Ta$_2$CSe$_2$ (P$\bar{3}$m1, trigonal)
functional: r²SCAN+rVV10
unscreened Drude plasma energy: 3.25 eV
lowest principal unscreened plasma frequency: 0.71 eV
energy of the lowest-lying plasmon: 22.07 eV
solar absorptance of an opaque sample: 52 %
daylight transmittance of a 10 nm film: 48 %
hyperbolic window width: 0.00 eV

Mg3Mn2Ga (Fd-3m)
functional: r2SCAN meta-GGA
⟨q$_{Bader}$⟩(Mg): 1.32 e
⟨q$_{Bader}$⟩(Mn): -1.31 e
⟨q$_{Bader}$⟩(Ga): -1.34 e

PtAuCuZn (Pmmm, orthorhombic)
functional: SevenNet-l3i5 (machine-learned potential)
lowest optical phonon frequency at Γ (imaginary shown as negative): 74.43 cm⁻¹

Sc2Pd4InSn (R-3m)
functional: r2SCAN meta-GGA
ε″ (interband, 0.5 eV): 45
ε″ (interband, 0.75 eV): 32
ε″ (interband, 1 eV): 23
ε″ (interband, 1.25 eV): 15
ε″ (interband, 1.5 eV): 26
ε″ (interband, 2 eV): 7.2

AuPSe (Pca2$_1$, orthorhombic)
functional: r²SCAN+rVV10
K/G: 2.04
longitudinal sound velocity v$_L$: 3.18 km/s
transverse wave speed c$_T$: 1.73 km/s
average sound speed v$_{avg}$: 1.93 km/s
Debye temperature (Θ$_D$): 205 K
theoretical minimum κ$_L$: 0.47 W/(m·K)

Mn2Hg5 (P4/mbm)
functional: r²SCAN+rVV10
DOS near E$_F$ (about ±0.4 eV): 0.459 states/eV per atom
spin polarization P close to the Fermi level: -30.09 %
maximum local spin moment: 4.280 μ_B
measured: ordered moment 4.5 μB (tetragonal, for Mn, 4.2 K)

La$_5$Ir$_2$O$_{12}$(001) slab (C2/m, monoclinic), terminated by a half-occupied layer of Ir, with 2 O beneath
functional: r2SCAN meta-GGA
surface energy σ: 0.77 J/m^2

Rb$_2$U$_3$NbO$_{12}$ (C2/m, monoclinic)
functional: r²SCAN+U
effective mass of electrons: 31.00 m₀

VMoS$_2$Se$_2$ (R3m, rhombohedral), -1.6% biaxial strain in the (0001) plane
functional: PBEsol+DMFT
max. long-lived d moment (PM state): 0.485 μ_B
maximum short-time (τ = 0) d-shell moment: 1.835 μ_B
quasiparticle mass enhancement 1/Z: 1.457

Ca$_3$Pd$_8$In (R3m, rhombohedral)
functional: r2SCAN meta-GGA
Ca 3d PDOS at E$_F$ (states/eV/Ca atom): 0.11
Pd 4d PDOS at E$_F$ (states/eV/Pd atom): 0.46
In 5s PDOS at E$_F$ (states/eV/In atom): 0.047
In 5p PDOS at E$_F$ (states/eV/In atom): 0.19

BaSrCu$_3$ (P3m1, trigonal)
functional: r²SCAN+rVV10
average Bader volume of Ba: 39.5 Å3
average Bader volume of Sr: 40.5 Å3
average Bader volume of Cu: 19.5 Å3

BaS (P63/mmc)
functional: a learned potential, on a structure that the potential relaxed and DFT didn't
MLIP-relaxed volume (no DFT relaxation): 31.63 Å^3/atom
MLIP formation energy (MLIP-relaxed structure, no DFT relaxation): -2.382 eV atom⁻¹
ML-potential decomposition energy (negative if stable, structure relaxed by the potential and not by DFT): 75 meV per atom
measured: BaS (Fm-3m): volume 32.58 Å³/atom (diffraction), formation enthalpy -460 kJ/mol (298 K)

Y$_7$AlW$_8$O$_{32}$ (P1, triclinic)
functional: r²SCAN+U
theoretical density: 7.28 g/cm3
formation energy with respect to competing phases: 94 meV per atom

C$_{24}$H$_{32}$CuN$_8$O$_4$S$_2$ (P$\bar{1}$, triclinic)
functional: r²SCAN+rVV10
effective density of states in the valence band at room temperature: 4.5e+20 cm⁻³
energy separation to the next valence band of the same spin: 0.02 eV
energy separation between the spin-up and spin-down valence-band maxima: 0.04 eV

AcPO$_4$ (P2$_1$/c, monoclinic)
functional: r²SCAN shifted to the HSE06 gap
energy at which direct absorption first reaches 1 per micrometre: 8.26 eV
calculated absorption onset relative to the band gap: 0.78 eV
energy at which direct absorption first reaches 10 per micrometre: 8.57 eV
direct absorption coefficient at 589 nm: 0.00 per μm
η$_{max}$ of an ideal 0.5 μm thick solar cell (direct transitions only): 0.0 %

K$_4$PaTa$_3$O$_{12}$ (Im$\bar{3}$m, cubic)
functional: r2SCAN meta-GGA
K-site V$_{zz}$: 1.38 ×10²¹ V/m²
η$_Q$(K): 0.00
K quadrupolar coupling constant C$_Q$ (absolute value): 2.01 MHz
highest-frequency K NQR line: 1.00 MHz
Pa-site V$_{zz}$: 0.00 ×10²¹ V/m²
Ta-site V$_{zz}$: -26.3 ×10²¹ V/m²

Ni6Ga4AlSn (I4/mmm)
functional: GGA-PBEsol
remark: without LO-TO splitting
top zone-centre optical mode: 274 cm⁻¹

Ca2NpHfN4 (P2/m)
functional: HSE06 hybrid DFT
calculated E$_g$^dir: 0.91 eV

Mg$_3$Ni$_2$Si$_4$ (C2/m, monoclinic)
functional: r2SCAN meta-GGA
C$_{44}$: 37.3 GPa
C$_{55}$: 37.5 GPa
C$_{66}$: 49.1 GPa
C$_{15}$: -11.4 GPa
C$_{25}$: -3.8 GPa
C$_{35}$: -17.7 GPa

Ba$_2$PdNbO$_6$ (Fm$\bar{3}$m, cubic)
functional: HSE06 hybrid DFT
maximum absolute site-projected moment within Pd spheres: 0.65 μ_B

Cu$_4$ZrS$_4$ (I$\bar{4}$2m, tetragonal)
functional: GGA-PBEsol
volume: 17.8 Å^3/atom

Sc$_3$Au$_2$Ga$_4$ (C2/m, monoclinic)
functional: r2SCAN meta-GGA
absorptive part ε$_2$ of the interband dielectric function averaged from 800 to 2500 nm: 33

Si$_6$GeC$_5$ (P31m, trigonal), +4.5% shear strain between [1-100] and [0001]
functional: r2SCAN meta-GGA
strain energy: 9.465 meV per atom
τ$_{shear}$: 5.717 GPa

Na2Si2O5 (Pna21)
functional: r²SCAN with spin–orbit coupling
r²SCAN bandgap including SOC: 5.26 eV